Calculated properties

Ga3Ir2Li3 [R3m]; DFT (r2SCAN); ratio of absorption cross-section to particle volume for a small sphere suspended in water at wavelengths of 400 to 700 nm: 23 μm²/μm³; ratio of absorption cross-section to particle volume for a small sphere suspended in water at wavelengths of 700 to 1350 nm: 3.7 μm²/μm³
defect chalcopyrite zinc thiogallate, vacant gallium site, Wyckoff position 2b at (0, 0, 0.5); r²SCAN with HSE06 band edges (remark: further charges may be stable); unpaired electron count at charge +3: 0.00; unpaired electron count at charge +2: 1; unpaired electron count at charge +1: 0.00; unpaired electron count at charge -1: 2; unpaired electron count at charge -2: 1; unpaired electron count at charge -3: 0.00
CsF2H4N [Pnma], vacant hydrogen site, position 8d, fractional coordinates 0.17, 0.55, 0.44, host decomposition products as chemical reservoirs; r²SCAN with HSE06 band edges; defect formation energy with EF halfway between the VBM and CBM: 2.14 eV
B2KO6Ta [R-3]; DFT (PBEsol); elastic stiffness coefficient c33: 40.11 GPa; elastic stiffness coefficient c44: 12.97 GPa; Hill-averaged Poisson ratio: 0.236
CoNi4Ru [C2/m]; DFT (r2SCAN); bulk modulus B0: 223 GPa
TiO2 [Pmmn]; RS-DDH; theoretical band gap: 4.95 eV; vs observed: TiO2 (phase not stated): band gap = 3.2 eV (pure)
Sn(100) (I4_1/amd)/FeAl6(100) (Cmcm) junction; r²SCAN+rVV10; separation work: 1.37 J/m²; shortest film–substrate distance: 2.72 Å; contact potential difference (CPD): 0.135 eV
Hf2RuW [P4/mmm]; rSCAN; formation energy from the elements: -0.35 eV per atom
C3H7MnNO6 [Pna2_1]; r²SCAN+U+rVV10; average N Bader charge: -1.18 e; average H Bader charge: 0.31 e; average Mn Bader charge: 1.61 e; average C Bader charge: 1.72 e; average O Bader charge: -1.30 e
Ag2F8HgIr [P2/m]; DFT (r2SCAN); formation energy from the elements: -1.51 eV per atom
AuPdPt2 [R-3m]; DFT (r2SCAN); ηQ(Pd): 0.00
AuK3S2 [R-3c]; r²SCAN+rVV10; effective mass of electrons: 0.57 m_0
Ba2InSmTe5 [Cmc2_1]; BEEF-vdW; a-axis length: 4.635 Å; b: 20.770 Å; unit cell dimension c: 14.453 Å; vs observed: a = 4.535, b = 20.151, c = 14.086 Å (153 K, diffraction, on the paper's own axes)
Ag2Br8NbRb [P-1]; r²SCAN+rVV10; hull distance: 75 meV per atom; cohesion energy: 3.08 eV per atom; theoretical density: 4.53 g cm⁻³
La3Ir0.375Nb0.625O7 [Cmcm], randomly substituted solid solution; DFT (r2SCAN); average iridium–oxygen nearest-neighbour (NN) separation: 1.98 Å; average niobium–oxygen nearest-neighbour (NN) separation: 2.00 Å
BaSr2S3 [Immm]; hybrid DFT (HSE06); theoretical band gap: 3.28 eV
CsF4PdRb [Pmmm]; DFT (r2SCAN); average volume per atom: 22.7 A^3/atom
TiNbSiC [P-6m2]; DFT (LDA); electronic density of states near the Fermi level (within about 0.2 eV): 0.521 states/eV per atom
Mg2C3 (magnesium sesquicarbide) [C2/m], under biaxial strain of +1.5% in the (100) plane; r²SCAN+rVV10; average volume per atom: 10.9 A^3/atom
AgPd9Sb2 [P4/mmm]; DFT (r2SCAN); bare Drude plasma energy: 2.88 eV; lowest bare plasma energy over all polarisations: 2.61 eV; plasmonic quality factor −ε1/ε2 at 633 nm: 0.32; solar absorptivity of the opaque material: 34 %; visible light transmittance of a 10 nm film: 18 %; hyperbolic window width: 0.00 eV
Pd4Y [I4/m]; DFT (r2SCAN); G-modulus: 40.0 GPa; tensile modulus: 109 GPa; Poisson ratio: 0.37; theoretical density: 10.1 g cm⁻³; bulk modulus (K): 139 GPa; elastic anisotropy (universal index): 1.3
ZrRe2 [P63/mmc]; DFT (r2SCAN); room-temperature resistivity: 65.0 μΩ cm
FeO6Sr2Ta [P2_1/c]; r²SCAN+U and HSE06; high-frequency relative permittivity: 4.51; ε_ionic: 33.4; refractive index (RI): 2.12; optical birefringence: 0.010; below-bandgap Fresnel reflectance: 0.129; optical polarizability: 16.1 Å³ per formula unit
LaNiSn2Zn [P4/nmm]; DFT (r2SCAN); bulk modulus B0: 83 GPa